According to r2SCAN+rVV10, Na3MgP2O6N [C2221] has a mean atomic volume of 11.9 Å3/atom.

At the r2SCAN with HSE06 band edges level, a missing oxygen atom in tin(II) oxide carbodiimide [No. 56] (in equilibrium with the phases into which the crystal would decompose) (remark: further charges may be stable) shows a charge-state +2 formation energy (EF at the VB maximum) of 0.47 eV, a charge-state +1 formation energy (EF at the VB maximum) of 0.87 eV and a charge-state 0 formation energy (EF at the VB maximum) of 1.45 eV.

At the r2SCAN+rVV10 level, amorphous Si93Sr7 oxynitride with 67% N (remark: a learned potential made the glass) shows a dens. of 3.07 g/cc.

According to DFT (PBEsol), Zn₂In₇ [No. 162] has a mass per unit volume of 7.378 g/cc, an average distance from each atom to its closest neighbor of 2.937 Å, a length of lattice vector a of 5.936 Å, a c of 6.893 Å and an average distance from the Zn site to its 12 nearest neighbors of 3.177 Å.

At the HSE06 hybrid DFT level, W₃AgO₉F [No. 9] shows a computed smallest direct gap of 2.87 eV, a computed electronic band gap Eg with SOC included of 2.64 eV and a computed direct band gap with SOC of 2.70 eV.

At the r2SCAN+SOC level, holes in the valence band of Sn₃GeO₅ [No. 4] shows a Seebeck coefficient (1e+18 cm⁻³ doping, 900 K) of 642 μV K⁻¹, a Seebeck coefficient (1e+19 cm⁻³ doping, 900 K) of 444 μV K⁻¹, a Seebeck coefficient (1e+20 cm⁻³ doping, 900 K) of 254 μV K⁻¹ and a Seebeck coefficient (1e+21 cm⁻³ doping, 900 K) of 101 μV K⁻¹.

At the r2SCAN meta-GGA level, CeLi₂NaSb₂ [No. 164] shows a ΔHf of -0.97 eV atom⁻¹.

According to HSE06 hybrid DFT, Y₂InScN₄ [No. 12] has a conduction-band effective mass of 0.37 mₑ.

At the r2SCAN meta-GGA level, the random-alloy phase of Sc₀.₇₃₃Zr₀.₂₆₇N [No. 225] shows a ΔHf of -2.16 eV atom⁻¹.

According to r2SCAN+rVV10, BiAgCa [No. 62] has an electric field gradient (EFG) Vzz at calcium nuclei of 0.66 ×10²¹ V/m², an electric field gradient asymmetry η at the calcium nucleus of 0.43, a magnitude of e²qQ/h at the Ca site of 0.649 MHz, a position of the highest-frequency peak in the calcium NQR spectrum of 0.136 MHz, an electric field gradient (EFG) Vzz at silver nuclei of -1.93 ×10²¹ V/m² and an electric field gradient asymmetry η at the silver nucleus of 0.47.

According to rMS-RPBEl, fcc iridium [No. 225] (-1.5% biaxial strain in the (110) plane) has a D(E) averaged from about 0.2 eV below to about 0.2 eV above EF of 0.840 states/eV per atom, a mean carrier speed at the Fermi energy of 8.341 10⁵ m/s, a strain energy of 17.57 meV/atom and a half-trace of the in-plane stress tensor (compression negative) of -13.74 GPa.

At the r2SCANh level, Al₇P₆Sb [No. 8] (at 0.5 GPa) shows a computed energy gap of 1.30 eV.

According to r2SCAN meta-GGA, RbSmO2 [R-3m] (at 300 K) has a median mean free path of heat-carrying phonons of 15 nm, a median speed of heat-carrying phonons of 2.5 km/s and a thermal-conductivity-weighted median phonon lifetime of 7.6 ps.

According to r2SCAN+rVV10, α-caesium chloride (at 300 K) has a lattice heat conductivity of 1.3 W/(m K), a lattice thermal conductivity κl in the absence of isotopic disorder of 1.3 W/(m K), a lattice contribution to the thermal conductivity with 100 nm grains of 0.90 W/(m K), a lattice thermal diffusivity of 1.1 mm²/s, a CV per unit volume of 1.19 MJ/(m³ K) and a mode-heat-capacity-weighted average anharmonic linewidth as a percentage of frequency of 5.5. Measurements on CsCl (Pm-3m) find a thermal conductivity of 1 W/(m K) (300 K).

According to r2SCAN+rVV10, SrCaTbBiO6 [P21] (remark: 4f moments left out) has a magnetization M of 0.00 μB per atom.

According to r2SCAN meta-GGA, AuYBaSi₃ [No. 69] has an imaginary part of the dielectric constant due to interband transitions at 3 eV of 14 and an imaginary part of the dielectric constant due to interband transitions at 5 eV of 8.6.